We ran CAM-B3LYP on CsAgPbF6 in P312 (on the lattice of CsNaPbF6) and found that its computed smallest direct gap is 6.049 eV. When CuInTe2 in I-42d (-2.25% uniaxial strain along [001]) is calculated with r2SCAN0, the computed smallest direct gap is 1.840 eV. In experiments on unstrained CuInTe2 (I-42d), the band gap is 0.95 eV. When the (100) facet of CsK4H5 in C2/m (11.7 Å thick film) is calculated with HSEsol, the computed smallest direct gap is 3.555 eV. We ran PBEsol on Ra2TeH2 in I4/mmm and found that its computed smallest direct gap is 1.735 eV. We ran HSE06+D3 on S in C2/c (at 2 GPa) and found that its computed smallest direct gap is 3.289 eV and its hole mass (harmonic mean over directions) is 1.550 m_e. When zinc metatitanate in Pnma is calculated with PBEsol+U, the computed smallest direct gap is 2.979 eV. Experiment gives ZnTiO3 (R-3) a band gap of 3.1 eV. We ran vdW-DF2 on C16H24Cl2N2O4 in P-1 ((001) biaxial strain, ε = -1%) and found that its computed smallest direct gap is 1.613 eV. We ran r2SCAN+rVV10 on PoSbBr in P3m1 and found that its computed smallest direct gap is 0.409 eV. We ran TASK on AgIn2GaF6 in P-3m1 and found that its computed smallest direct gap is 4.610 eV. We ran r2SCAN50 on BaCaMo2O8 in I-4 and found that its computed smallest direct gap is 8.393 eV and its median energy of the optical transitions is 12.84 eV. When a 2D form of CaGe2As2 in R-3m (3 ML) is calculated with r2SCAN+rVV10 (remark: doubtful: the gap is so narrow that the bands may be crossed or inverted), the computed smallest direct gap is 0.178 eV. When BaPbTiSe4 in P21/m is calculated with PBEsol, the computed smallest direct gap is 1.629 eV. When stannite-type Cu2CdSiTe4 ((100)-plane biaxial strain: -4.5%, cell clamped out of plane) is calculated with SOGGA11-X, the computed smallest direct gap is 3.129 eV. When Mg2Cd2HgTe5 in R3m (at a pressure of 4.5 GPa) is calculated with DD-RSH-CAM+SOC, the computed smallest direct gap is 1.642 eV. We ran HSE06 on GaAlBSb3 in Imm2 and found that its computed smallest direct gap is 0.563 eV. When La2Zn2PSbO2 in P4mm (-1.5% strain applied along the [100] axis) is calculated with sX-LDA, the computed smallest direct gap is 0.595 eV.